Calculated properties

Na2Pd in #129; DFT-PBE; average volume per atom: 24.3 A^3/atom
Nb3Re in Fm-3m; DFT-r2SCAN; average volume per atom: 16.9 A^3/atom
RbTlTe3 in #15; r2SCAN+rVV10; average volume per atom: 36.6 A^3/atom
W3Ag in Cmmm; SevenNet-0 (machine-learned potential); average volume per atom: 16.1 A^3/atom
CuNBr in Cmce; r2SCAN+rVV10; average volume per atom: 20.2 A^3/atom
VHTe2 in #194; r2SCAN+rVV10; average volume per atom: 19.1 A^3/atom
EuBi3 in #221; DFT-r2SCAN; average volume per atom: 31.2 A^3/atom
NbRuAl2 in I-4m2; DFT-PBE; average volume per atom: 15.5 A^3/atom
CoNiAs2 in Pnnm; DFT-r2SCAN; average volume per atom: 13.8 A^3/atom
LiZnPS4 in #82; DFT-PBE; average volume per atom: 22.0 A^3/atom; vs lab value: volume 20.96 Å³/atom (diffraction)
La3Ni3SbAs2 in #63; DFT-PBE; average volume per atom: 21.8 A^3/atom
LiMgAgSn in #216; PET-OMAD-S (machine-learned potential); average volume per atom: 18.3 A^3/atom
chalcopyrite AgInTe2; DFT-PBE; average volume per atom: 35.6 A^3/atom; vs lab value: volume 33.02 Å³/atom (diffraction)
alpha-Hg2MoO4; DFT-r2SCAN; average volume per atom: 16.4 A^3/atom
Pd2Te4Se3 in #157; DFT (LDA); average volume per atom: 22.9 A^3/atom
ScMn2Ga3 in #123; DFT-r2SCAN; average volume per atom: 15.6 A^3/atom